Calculated properties

formula	space group	system	theory	result	lab value
rhombohedral Ti2BS	R-3m	-	PBEsol	net magnetization 0.00 μB per atom	-
rhombohedral NaTl2PuI6	R3	-	r2SCAN+rVV10	plutonium site moment 4.92 μB	-
tetragonal TlAc2CoO6	P4mm	-	r2SCAN+U	electron DOS effective mass 1.3 m_e; Nc at room temperature 3.6e+19 per cm³; energy of the next same-spin conduction band above the lowest conduction band 0.28 eV; valence-band hole effective mass 1.9 m_e; mdh* 2.8 m_e; Nv at room temperature 1.2e+20 per cm³	-
SrMg2In9	P4/mmm	-	r2SCAN	C_abs/V of a small sphere in water (400–700 nm) 6.8 μm²/μm³; C_abs/V of a small sphere in water (700–1350 nm) 1.2 μm²/μm³	-
rhombohedral SrZn3(CO3)4	R32	-	r2SCAN	E_above_hull 29 meV per atom; E_coh per atom 5.30 eV/atom; calculated density 4.12 g cm⁻³	-
monoclinic YPd4Sn	C2/m	-	r2SCAN	DOS at EF with SOC 0.37 per eV per atom	-
tetragonal Al2SeS2	I41md	(112) surface	r2SCAN	surface energy per unit area 0.66 J m-2	-
gupeiite (triiron silicide)	-	-	PBEsol	length of lattice vector a 5.529 Å; calculated density 7.689 g cm⁻³; nearest-neighbor distance averaged over all atoms 2.394 Å; minimum first-shell distance around Fe 2.394 Å; longest Fe–neighbour distance in the first coordination sphere 2.394 Å	a = 5.65 Å (cubic AlFe3-type, powder, 300 K, X-ray diffraction), density 7.15 g/cm³ (gupeiite)
delta-niobium mononitride	-	N 1s XPS peak	HSE06	binding energy relative to the Fermi level 397.43 eV	-
Fe2WAl	Fm-3m	-	r2SCAN	reflectivity at 450 nm 54 %; reflectivity at 550 nm 53 %; reflectivity at 633 nm 53 %; reflectivity at 650 nm 54 %	-
CmTeF	P4/nmm	-	r2SCAN	electron DOS effective mass 0.60 m_e; Nc at room temperature 1.2e+19 per cm³; energy of the next same-spin conduction band above the lowest conduction band 0.40 eV; valence-band hole effective mass 0.54 m_e; mdh* 1.2 m_e; Nv at room temperature 3.2e+19 per cm³	-
hexagonal SrY4Si3O13	P63	-	r2SCAN	cell volume per atom 12.5 A^3/atom	-